PET-OMat-S (machine-learned potential) gives ordered RhAl<sub>1.5</sub>In<sub>1.5</sub> [No. 26] a mean atomic volume of 18.8 Å^3/atom.
AM05 gives Ag<sub>2</sub>TlPBr<sub>6</sub> [No. 148] a mean atomic volume of 31.4 Å^3/atom.
r2SCAN+SOC gives BaPdSi<sub>3</sub> [No. 107] a mean atomic volume of 19.9 Å^3/atom.
r²SCAN predicts that Ca<sub>4</sub>Pd<sub>3</sub>Si [No. 25] has a mean atomic volume of 24.1 Å^3/atom.
r²SCAN gives Au12Zn3Cu [Im-3m] (+2.4% biaxial strain in the (001) plane) a mean atomic volume of 16.7 Å^3/atom.
r2SCAN+rVV10 gives RbTlSiTe<sub>2</sub>S [No. 12] a mean atomic volume of 33.9 Å^3/atom.
r²SCAN gives LaZnGe [P63/mmc] a mean atomic volume of 23.2 Å^3/atom.
HSE06+D3 predicts that InGaSSe [No. 160] has a mean atomic volume of 25.8 Å^3/atom.
r²SCAN gives a configurationally random alloy of YV<sub>x</sub>As<sub>1−x</sub>O<sub>4</sub> (x = 0.5) [No. 141] a mean atomic volume of 13.2 Å^3/atom.
r2SCAN+rVV10 gives Ga4GeSiAs4 [Imm2] a mean atomic volume of 22.2 Å^3/atom.
r²SCAN gives ordered Sc<sub>7</sub>Hf<sub>0.5</sub>Ti<sub>0.5</sub> [No. 38] a mean atomic volume of 24.2 Å^3/atom.
PBEsol gives PtBr<sub>2</sub> [No. 205] a mean atomic volume of 21.8 Å^3/atom.
r2SCAN+U+rVV10 predicts that RbTiBr<sub>3</sub> [No. 2] has a mean atomic volume of 30.8 Å^3/atom.
r²SCAN gives Ca<sub>10</sub>AlTi<sub>8</sub>TaSi<sub>10</sub>O<sub>50</sub> [No. 2] a mean atomic volume of 11.5 Å^3/atom.
r²SCAN gives Pr<sub>3</sub>PdPt<sub>8</sub> [No. 160] a mean atomic volume of 19.0 Å^3/atom.
r²SCAN predicts that HoAgSn [No. 186] has a mean atomic volume of 23.4 Å^3/atom.
r²SCAN predicts that Sr<sub>2</sub>Cu<sub>2</sub>PuS<sub>5</sub> [No. 12] has a mean atomic volume of 21.7 Å^3/atom.
vdW-DF3-opt1 gives C<sub>2</sub>N<sub>2</sub> [No. 61] (at 4 GPa) a mean atomic volume of 12.3 Å^3/atom.
HSE06 gives α-cristobalite SiO<sub>2</sub> [No. 92] (+2% uniaxial strain along [001]) a mean atomic volume of 15.5 Å^3/atom. In the lab, unstrained SiO2 (P41212) shows a volume of 14.36 Å³/atom (301 K, diffraction).
PBEsol predicts that ordered InP<sub>0.5</sub>Sb<sub>0.5</sub> [No. 12] has a mean atomic volume of 23.8 Å^3/atom.
r²SCAN predicts that Ti4Mo2N7 [P-3m1] has a mean atomic volume of 10.2 Å^3/atom.
BEEF-vdW gives Ta5Rh [Cmmm] (+2% uniaxial strain along [100]) a mean atomic volume of 17.6 Å^3/atom.
HSE06 gives tetragonal AgK2RbO2 [#139] a mean atomic volume of 23.5 Å^3/atom.
PET-OMAD-S (machine-learned potential) predicts that chalcopyrite AgTlSe2 [I-42d] has a mean atomic volume of 28.4 Å^3/atom. When AgTlSe2 (P-31m) is measured, the volume is 28.01 Å³/atom (diffraction).